compound	symmetry	system	functional	remark	result	observed
ZrGeC2	P3m1	-	PBEsol	without LO-TO splitting	highest optical phonon frequency at Γ 670 cm⁻¹	-
Pd3Lu	Pm-3m	-	LDA	-	bulk modulus K 175 GPa	-
Cr4ZnSb4Te	R3m	-	r2SCAN	the magnetic order is undecided	largest local moment 3.39 μ_B; magnitude of the spin polarisation of the Fermi-level density of states 70 %	-
Li2ZnSiO4	Pmn21	-	r2SCAN	-	total magnetic moment per atom 0.0 μB per atom	-
In2AlPAs2	I-4m2	-	PBE	-	formation energy per atom -0.3 eV/atom	-
rhombohedral Bi(11-20) slab	-	slab thickness = 9.2 Å	LDA	doubtful	D(E) averaged from about 0.2 eV below to about 0.2 eV above EF 0.236 states/eV per atom	-
fcc Pt	-	uniaxial [110] strain of -1.6%	EAM (force field)	-	V/N 15 Å³ per atom	unstrained Pt (Fm-3m): volume 15.09 Å³/atom (diffraction)
Ga2AlN3	I-4m2	-1% biaxial strain parallel to (001)	HSE06	-	calculated VBM–CBM gap 3.8 eV	Ga2AlN3 (alloy, P63mc): band gap 4.09 eV (film, photoluminescence peak)
Hg2PCl2	C2/m	-	r²SCAN+rVV10	-	calculated density 7.09 g/cm3; E_hull (compound itself excluded from the hull) -15 meV per atom; cohesive energy Ec 2.16 eV/atom	-
LiDyPdBi	F-43m	-	a learned potential, quasi-harmonic to first order, on a structure that the potential relaxed and DFT didn't	-	mean linear thermal expansivity at room temperature calculated with a machine-learned force field (MLFF) 24.4 ×10⁻⁶ K⁻¹; Grüneisen γ (300 K, ML potential) 2.61; αV KT (300 K, ML potential) 5.14 MPa/K; a-axis CTE at room temperature (MLIP) 24.4 ×10⁻⁶ K⁻¹; linear thermal expansion coefficient along the b axis at room temperature from a machine-learned potential 24.4 ×10⁻⁶ K⁻¹; αc (300 K, MLIP) 24.4 ×10⁻⁶ K⁻¹	-
3C-SiC	F-43m	-2% uniaxial strain along [001]	Tersoff (force field)	-	V/N 10 Å³ per atom	unstrained SiC (F-43m): volume 10.35 Å³/atom (diffraction)
NiCuAl2	R3m	lattice fixed to that of AgCuAl2	PBEsol	-	mean nearest-neighbour distance 2.541 Å; average nearest-neighbor distance at the 12-coordinate Ni site 2.688 Å	-
Dy3CuSnSe7	P63	-	self-consistent phonons (a learned potential corrected by r²SCAN, on DFT's structure as the potential relaxed it when warm)	-	F_vib(300 K, SCPH, r2SCAN-corrected MLIP) -45.6 meV per atom; V(300 K) from SCPH with an ML potential corrected to r²SCAN 24.53 Å³ per atom; degree of anharmonicity at room temperature (SCPH, machine-learned potential corrected to r2SCAN) 0.25; degree of anharmonicity σ at room temperature from SCPH with a machine-learned potential corrected to r2SCAN, neglecting zero-point vibrations 0.24	-
Ti	P6/mmm	+1% uniaxial strain along [1-100]	PBE	-	D(E) averaged from about 0.2 eV below to about 0.2 eV above EF 0.938 states/eV per atom; mean Fermi speed 2.237 10⁵ m/s	-
K2O2	Cmce	-	G0W0 with spin-orbit coupling	-	calculated VBM–CBM gap 5.4 eV	-
MnS	Cmc21	arsenic-for-sulfur substitution (AsS), 1 of 16 replaced	HSE06	-	calculated largest gap near EF 1.963 eV; calculated occupied-unoccupied gap 1.013 eV; net magnetic moment of the simulation cell (spin only) 1 μ_B; maximum site-projected spin moment 4.214 μ_B	-